Computed values

Crystal; Space group; System; lab value; Method; Calculated electronic band gap [eV]
LuHS; P4/nmm; -; -; HSE; 1.12
B6 O1; R-3m, #166; -; -; r²SCAN; 2.13
rock-salt NaH; -; -; -; HSE; 4.85
Cs2 F4 Hg1; I4/mmm, #139; -; -; DD-r²SCANH with spin-orbit coupling; 6.21
zinc-blende AlAs; F-43m; -; band gap = 2.16 eV; GW (G₀W₀@PBE); 2.07
hexagonal LiO; P63/mmc; -3% biaxial strain in the (11-20) plane; unstrained LiO (P63/mmc): optical gap = 3.0 eV (powder, 295 K, UV/Vis diffuse reflectance); AM05; 2.25
Al3 O20 P6 Rb1; C222_1, #20; -; -; r²SCAN; 6.38
Ca1 F6 Si1; Fm-3m, #225; -; -; HSE; 9.72
CdInPS; Pmn21; -; -; HSE; 1.51
Hg3 Rb1; P6_3/mmc, #194; -; -; r²SCAN; 0.00
P2 S3; C2, #5; -; -; HSE; 2.67
C1 Li4 O6 Ti1; C2, #5; (001) plane strained biaxially by -1%; -; HSE; 6.16
B6 P1; R-3m, #166; ε_biax = +2.4% in the (0001) plane, all other strains zero; unstrained B6 P1 (boron carbide type, R-3m): band gap = 3.3 eV (300 K, indirect, E perpendicular to c, optical absorption); HSE06@PBE; 3.17
Ag1 Cu1 Se3 Zr1; Pmma, #51; -; -; r²SCAN; 0.07
Ga3P2N; Cc; +3% uniaxial strain along [100], other dimensions held; -; GGA-PBEsol; 0.79
I3 Li1; R32, #155; -; -; HSE; 1.76
La1 N1 O2 Ti1; Ima2, #46; -; -; HSE; 2.26
Ca1 Pd5; P6/mmm, #191; -; -; r²SCAN; 0.00
cubic BAs; F-43m, #216; (001) plane strained biaxially by +1.5%; unstrained BAs (cubic (zinc blende), F-43m): band gap = 1.82 eV (single crystal, 300 K, UV-visible absorption); SCAN; 1.10
Cs2AgCuI4; P-4m2; -; -; HSE; 3.30
RbBeAs; C2/m; -; -; HSE; 2.25
antifluorite Na2Se; -; -; -; DFT-LDA; 2.03
rock-salt ZnO; Fm-3m, #225; at a pressure of 6 GPa; ZnO (phase not stated) at ambient pressure: band gap = 3.25 eV (host of activated phosphor); HSE06@PBE; 2.91
Cu3 Pb3 Ti1 V1; P4mm, #99; -; -; GGA-PBE; 0.00